Cs2PbI2Cl2 (I4/mmm) | HSE06 | calculated band gap 3.17 eV [measured: band gap 3.04 eV (Ruddlesden-Popper, direct)]
2H-AlN, +0.75% [11-20] uniaxial strain | TPSS | calculated band gap 4.09 eV [measured: unstrained AlN (adamantine, P63mc): band gap 6.2 eV (300 K)]
BaFeCoAs2 (I-4m2), double counting: fixed, kelvin: 600 | PBEsol+DMFT at 600 K with a fixed double counting, paramagnetic | paramagnet's gap by DMFT 0.0 eV | mass enhancement by DMFT 1.7 | electronic heat capacity coefficient γ by DMFT, per formula unit 12.7 mJ/(mol K²) | paramagnet's largest lasting local moment along one axis by DMFT 0.9 μB | largest instantaneous local moment along one axis by DMFT 2.07 μB
CdThBr6 (P-31c) | r2SCAN+D4 | volume 34.8 Å³ per atom
In(SH)S (P21/m) | r2SCAN | volume 21.1 Å³ per atom
La6OsInPb (Immm) | r2SCAN | density 7.51 g/cm³ | energy above competing phases 48 meV/atom | cohesive energy 4.52 eV/atom | states at Fermi level 0.96 per eV per atom
NaCl-type CaSe, at a pressure of 1 GPa | MS2 | hole mass (harmonic mean over directions) 0.437 m_e
AuAg2In (P-3m1) | r2SCAN | density of states within about 0.2 eV of the Fermi level 0.281 states/eV per atom | mean Fermi velocity 11.08 10⁵ m/s | shear modulus (Hill average) 14.53 GPa | Young's modulus (Hill average) 41.36 GPa | elastic constant C11 97.29 GPa | elastic constant C12 81.90 GPa
beta-HgS | PET-OMAD-S (machine-learned potential) | volume 25.3 Å³ per atom [measured: volume 25.05 Å³/atom (diffraction)]
rutile SnO2, at a pressure of 8 GPa | PBEsol | lowest optical phonon at the zone centre (negative if imaginary) 58.85 cm⁻¹ | mean lattice thermal conductivity at 300 K 35.97 W/(m K) | lattice thermal conductivity across the c axis at 300 K 31.00 W/(m K) | lattice thermal conductivity along the c axis at 300 K 45.93 W/(m K) | mean lattice thermal conductivity at 300 K with a single isotope of each element 37.72 W/(m K) [measured: SnO2 (P42/mnm) at ambient pressure: thermal conductivity 0.302 W/(cm K), or 30.2 W/(m K) (ceramic, 310.5 K, 98 wt% SnO2, bulk density 6.56 g/cm3), thermal conductivity 98 W/(m K) (along c, 300 K); SnO2 (rutile, P42/mnm) at ambient pressure: thermal conductivity 55 W/(m K) (in the basal plane)]
Li3Cl2I (110) (I4/mmm), slab thickness = 11.0 Å | PBEsol | surface energy 0.04 J/m²
Na3CrCl6 (P-31c) | r2SCAN+U | volume 24.1 Å³ per atom
ErSI (R-3m) | r2SCAN+rVV10 (remark: 4f moments left out) | net moment 0.00 μB per atom
CaZn4Al8 (I4/mmm) | PBE | volume 17.4 Å³ per atom
RhCd2 (P4/mmm) | WC | bulk modulus 107 GPa
SnSi3 (P-4m2) | PBEsol | density 3.626 g/cm³ | mean distance to the nearest neighbour 2.433 Å | mean distance from Sn to its 4 nearest neighbours 2.557 Å | mean distance from Si to its 4 nearest neighbours 2.446 Å
SrHf2O4F2 (P21/c) | r2SCAN+rVV10 | energy of formation -3.94 eV per atom
Li3V2O5 (P-1) | r2SCAN+U | density 3.86 g/cm³ | energy above competing phases 25 meV/atom
SnGe3AsS2Cl (Pm), two-dimensional structure, 1 layer thick | rev-vdW-DF2 | cleavage energy 0.40 J/m²
matlockite-type SrFCl | PBEsol | elastic constant C33 78.68 GPa | elastic constant C44 27.92 GPa | Poisson's ratio (Hill average) 0.290 | longitudinal speed of sound in a polycrystal 4.715 km/s | transverse speed of sound in a polycrystal 2.564 km/s | elastic Debye temperature 317.5 K [measured: C33 76.8 GPa (ultrasonic and Brillouin scattering), C44 28.7 GPa (ultrasonic and Brillouin scattering)]
Pb3O2(CO3) (Pnma) | HSE06 | calculated least direct gap 3.34 eV | calculated band gap with spin-orbit coupling 3.22 eV
γ2′-AuCd | linear response in PBEsol | electron-phonon coupling λ 0.38
WCoB (P-62m), without spin polarization | r2SCAN | shear modulus 175 GPa | Young's modulus 451 GPa
Rb2MgSiS4 (C2) | r2SCAN | electronic permittivity by r2SCAN 3.29
K2TlH3S3 (R3) | HSE06 | calculated band gap 3.36 eV
Fe3Co4Cu (Im-3m) | r2SCAN | largest atomic moment 3.04 μB | magnetisation 2.06 T | size of the spin polarisation at Fermi level 31 % | lead of parallel spins over the best other order 223 meV per magnetic atom
AgCd2NbF6 (P-31m) | vdW-DF3-opt2 | energy of formation -2.22 eV per atom
ZnHgS2 (P-4m2) | WC | energy of mixing from ZnS and HgS in the F-43m structure 21.50 meV/atom
Sr2ZnTeO6 (C2/m) | HSE06 | calculated least direct gap 3.60 eV | density 6.13 g/cm³ | energy above competing phases 25 meV/atom [measured: band gap 4.14 eV (powder, 298 K, diffuse reflectance)]
IrGa2 (Cmcm) | PBEsol | mean linear thermal expansion at 300 K in the full quasi-harmonic approximation by PBEsol 10.8 10⁻⁶/K | share of the other modes' expansion at 300 K that stiffening modes cancel, by PBEsol 0.0 % | product of the bulk modulus at 0 K and the squared mean linear expansion at 300 K by PBEsol 18.2 J/(m³ K²)
Zn2VPO6 (R3) | r2SCAN+U | density 5.62 g/cm³ | energy above competing phases 241 meV/atom
bct Sn (110) (I4/mmm), slab thickness = 10.0 Å | PBE | work function 4.09 eV [measured: Sn (I41/amd): work function 4.38 eV (average of many determinations)]